First-principles data

compound  space group  functional  result  experimental value
Zr₅Fe₆Al  #71  r²SCAN  Curie point 781 K; T_ord (mean field) 1060 K; Curie–Weiss temperature 1060 K  -
CsCr(PO₄)₂  #12  r²SCAN  Curie point 165 K; T_ord (mean field) 325 K; Curie–Weiss temperature 325 K; bandwidth of the spin-wave dispersion 253 meV  -
quadruple perovskite CaCu₃Mn₄O₁₂  -  r²SCAN  Curie point 202 K; T_ord (mean field) 291 K; Curie–Weiss temperature -268 K; bandwidth of the spin-wave dispersion 259 meV  Curie temperature = 355 K (by magnetisation, on a polycrystal)